According to r2SCAN+U+rVV10, MoBr4 [Cmc21] has a volume of 29 Å³/atom.
At the r2SCAN+rVV10 level, Cd4Te3Se [R3m] shows an energy of formation of -0.6 eV/atom.
According to r2SCAN+D3(BJ), monoclinic PtNiS₄ [No. 10] has a lowest optical phonon at the zone centre (negative if imaginary) of 142.1 cm⁻¹.
According to r2SCAN+rVV10, rhombohedral Cs₃KCdCl₆ [No. 167] has a mean Bader basin volume (Cs) of 37.4 Å³, a mean Bader basin volume (K) of 20.8 Å³, a mean Bader basin volume (Cd) of 15.9 Å³ and a mean Bader basin volume (Cl) of 33.9 Å³.
According to r²SCAN, monoclinic HfZrC [No. 12] has a bulk modulus of 135 GPa.
At the r²SCAN level, trigonal MgCd₂F₆ [No. 162] (in the unit cell of MgZn₂F₆) shows a calculated band gap of 4.8 eV.
At the r2SCAN+U level, Rb2UBr5F [Cm] shows a field gradient Vzz (F) of 1.66 ×10²¹ V/m² and a field gradient's asymmetry (F) of 0.03.
According to strained cells' stresses (r2SCAN), rhombohedral ScGa(BO₃)₂ [No. 148] has a longitudinal modulus, as AMSET was given it of 328 GPa.
At the r²SCAN level, Pd2AgAs [Cmcm] shows a nearest neighbours (Pd–As) of 2.47 Å and a nearest neighbours (Ag–As) of 2.88 Å.
According to r²SCAN, tetragonal Ti₂CrIr₂PdAl₂ [No. 115] has a shear modulus of 81.6 GPa, a Young's modulus of 215 GPa, a Poisson ratio of 0.32, a density of 10.1 g/cm³, a hydrostatic bulk modulus of 197 GPa and a universal anisotropy index of 1.4.
At the r²SCAN level, orthorhombic Ca₃Pd₂Zn₃ [No. 63] shows a states at the Fermi level per eV per atom of its element (Ca 3d) of 0.47, a states at the Fermi level per eV per atom of its element (Pd 4d) of 0.12 and a states at the Fermi level per eV per atom of its element (Zn 3d) of 0.006.
At the r²SCAN level, Na4Pa3TaN8 [R-3m] shows an electrons per atom (filled shells, N 2p) of 4.0 and a band centre from the valence band top (filled shells, N 2p) of -2.21 eV.
At the r²SCAN level, tetragonal CoPd₂Zn₃ [No. 123] shows a density of 9.77 g/cm³, a cohesive energy of 3.26 eV/atom and a states at Fermi level of 0.345 per eV per atom.
According to GGA-PBEsol, a substitutional magnesium impurity at the indium site (Mg_In) in tetragonal SrScPt₂In [No. 119] (1 in every 5 substituted) has a substitution energy of 0.1 eV.
According to r²SCAN, orthorhombic Mo₃B₂ [No. 71] has a mean Bader basin volume (Mo) of 13.5 Å³ and a mean Bader basin volume (B) of 8.7 Å³.
According to r²SCAN, a neutral aluminum-site vacancy (V_Al) in tetragonal LaAl₄ [No. 139] (Wyckoff position 4e at (0, 0, 0.38), Al-rich limit) has a defect formation energy of 0.4 eV.
According to HSE06 + spin-orbit coupling, mobile electrons in tetragonal AgCu₂SbS₄ [No. 121] has a highest power factor over relaxation time (with a coefficient of at least 100 microvolt per K, 300 K) of 1.4 ×10¹⁰ W/(m K² s) and a highest power factor over relaxation time (with a coefficient of at least 100 microvolt per K, 600 K) of 8.8 ×10¹⁰ W/(m K² s).
At the r2SCAN+D3(BJ) level, CaTe [R-3m] shows a calculated smallest direct gap of 2.859 eV.
At the r²SCAN level, tetragonal Au₆Zn [No. 123] shows a nearest neighbours (Au–Au) of 2.81 Å and a nearest neighbours (Au–Zn) of 2.82 Å.
According to derived from HSE06, and from the study of doping limits (r2SCAN, against HSE06's band edges), tetragonal CuPN₂ [No. 122] has a span between the two doping limits of 2.37 eV.
According to r2SCAN+U+rVV10, Fr3Mn2Cl8 [C2/m] has a magnetisation of 0.24 T and a spin polarisation at Fermi level of 100 %.
According to r²SCAN, tetragonal CoPt₉Ga₂ [No. 123] has a states at the Fermi level per eV per atom of its element (Co 3d) of 0.42, a states at the Fermi level per eV per atom of its element (Pt 5d) of 0.79, a states at the Fermi level per eV per atom of its element (Ga 4s) of 0.10 and a states at the Fermi level per eV per atom of its element (Ga 4p) of 0.094.
At the r²SCAN level, SrOs2P2 [I4/mmm] (remark: metallic, and in good metals electrons carry most of the heat) shows a bulk over shear modulus of 1.98, a longitudinal sound speed of 4.28 km/s, a transverse sound speed of 2.35 km/s, a mean sound speed of 2.62 km/s, a Debye temperature of 294 K and a minimum lattice thermal conductivity of 0.71 W/(m K).
Experimentally, HgSb4S8 (C2/c) has a volume of 24.23 Å³/atom (diffraction). According to r2SCAN-L, livingstonite HgSb₄S₈ has a volume of 26 Å³/atom.